Calculated properties

Crystal & Space group & System & Theory & Result & experimental value \\
\hline
MnSiN2 & Pca21 & - & r2SCAN meta-GGA & calculated band gap 2.4 eV & MnSiN2 (Pna21): band gap 3.5 eV (powder, diffuse reflectance) \\
Zr3Nb2Ge3 & No. 193 & - & r²SCAN+rVV10 & calculated band gap 0.0 eV & - \\
NiZrWN4 & Pnma & - & r2SCAN meta-GGA & volume 12 Å³/atom & - \\
KAs4O6Br & No. 191 & n-type carriers & r²SCAN+SOC & Seebeck coefficient at 600 K (doping 1e+18 per cm³) -704 μV/K; Seebeck coefficient at 600 K (doping 1e+19 per cm³) -506 μV/K; Seebeck coefficient at 600 K (doping 1e+20 per cm³) -313 μV/K; Seebeck coefficient at 600 K (doping 1e+21 per cm³) -142 μV/K & - \\
La3SbN2 & No. 59 & 300 K & r2SCAN meta-GGA & cubic forces at classical thermal displacements percent of harmonic 15; four phonon percent of heat carrying phonons scattering 8; tunnelling percent of conductivity 5 & - \\
SrAl2O4 (strontium aluminate) & No. 40 & n-type carriers & r²SCAN+SOC & highest power factor over relaxation time (300 K) 2.8 ×10¹⁰ W/(m K² s); highest power factor over relaxation time (600 K) 7.7 ×10¹⁰ W/(m K² s); highest power factor over relaxation time (900 K) 14 ×10¹⁰ W/(m K² s) & - \\
FeCoRh & I4mm & - & r2SCAN meta-GGA & reflectance (450 nm) 55 %; reflectance (550 nm) 58 %; reflectance (633 nm) 60 %; reflectance (650 nm) 60 % & - \\
RbK2PuBr6 & No. 14 & - & r²SCAN+rVV10 shifted to the HSE06 gap & refractive index at long wavelengths 1.64; electronic permittivity 2.69; refractive index at 589 nm 1.66; birefringence at long wavelengths 0.007; birefringence at 589 nm 0.008; Abbe number 46 & - \\